Calculated properties

Ca2YBiO6 in R3 by DFT (r2SCAN) -> ⟨V_Bader⟩(Ca) 12.3 Å³, ⟨V_Bader⟩(Y) 12.5 Å³, ⟨V_Bader⟩(Bi) 12.8 Å³, ⟨V_Bader⟩(O) 15.4 Å³
C14H23NOSi in P-1 by r2SCAN+rVV10 -> E above hull 148 meV per atom, atomisation energy per atom 4.55 eV/atom, ρ_calc 1.24 g/cm³
Cu6ZnSi in P-6m2 by DFT (r2SCAN) -> Cu 3d orbital occupancy per atom 9.8, band center ε_3d − E_F of occupied Cu states -3.50 eV, Zn 3d orbital occupancy per atom 10, band center ε_3d − E_F of occupied Zn states -7.86 eV, Si 3p orbital occupancy per atom 3.5, band center ε_3p − E_F of occupied Si states -4.53 eV
alpha′-gallium(III) sulfide in Cc by r2SCAN0 (remark: without LO-TO splitting) -> highest optical phonon frequency at Γ 421 cm-1 [measured: highest zone-centre phonon = 407 cm⁻¹ (powder, Raman scattering)]
Rb2NaMnO4 in P2_1/m by hybrid DFT (HSE06) -> computed band-gap energy 3.6 eV
BaSrHf3O8 in Cm by HLE17 (remark: doubtful) -> m_h* (harmonic average over directions) 4.333 m0
GaRhSe3 in P2_1/m by r2SCAN+rVV10 shifted to the HSE06 gap -> long-wavelength refractive index 3.29, high-frequency dielectric constant 10.8, optical constant n at 589 nm 4.18, zero-frequency electronic birefringence Δn(0) 0.361, birefringence at 589 nm 0.810, direct absorption edge (α = 1 μm⁻¹) 1.70 eV
TaNb2N in C2/m by hybrid DFT (HSE06) -> compression modulus 245 GPa
Ca2CuSn3 in Pmm2 by DFT (r2SCAN) -> ⟨V_Bader⟩(Ca) 16.0 Å³, ⟨V_Bader⟩(Cu) 22.6 Å³, ⟨V_Bader⟩(Sn) 36.0 Å³
Au2Cu4Sn3Bi3 in P3m1 by r2SCAN+SOC -> DOS near E_F (about ±0.4 eV) 0.392 states/eV per atom
Ca3SnBr8 in R-3m by r2SCAN+rVV10 shifted to the HSE06 gap -> ordinary refractive index at 589 nm 2.02, refractive index n_c at 589 nm 1.97
Sc5PS4 in Immm, neutral scandium monovacancy (site 3 of 3), supercell size: 30 atoms, reference: pure elements by DFT (PBEsol) -> defect formation energy 2.4 eV
non-crystalline (ZrO2)0.758(Al2O3)0.242 by r2SCAN+rVV10 (remark: a learned potential made the glass) -> Cahill-Watson-Pohl minimum thermal conductivity at T = 300 K 1.2 W/(m·K), Cahill-Pohl lower limit to the thermal conductivity at high T 1.4 W/(m·K), longitudinal acoustic velocity 6.47 km/s, shear-wave velocity V_S 3.47 km/s
C6H10N2O4 in Ibam by r2SCAN+D3(BJ) -> CBM effective mass 4.93 m0
wurtz-stannite Cu2MgSiS4(110) on top of tetragonal InGaAs2(100) [zincblende (110)] by r2SCAN+rVV10 -> work of separation 0.40 J/m2, shortest interatomic distance across the interface 2.65 angstrom, interface dipole potential 0.38 eV
Au5Al in P-62m by DFT (r2SCAN) -> DOS near E_F (about ±0.2 eV) 0.285 states/eV per atom, Drude plasma energy ħω_p averaged over directions 7.632 eV, ab-plane unscreened plasma frequency 7.065 eV, intraband plasma energy for polarisation parallel to the c axis 8.654 eV, ρ × λ (directional average) 10.26 10⁻¹⁶ Ω m², ρλ figure of merit for basal-plane transport 11.64 10⁻¹⁶ Ω m²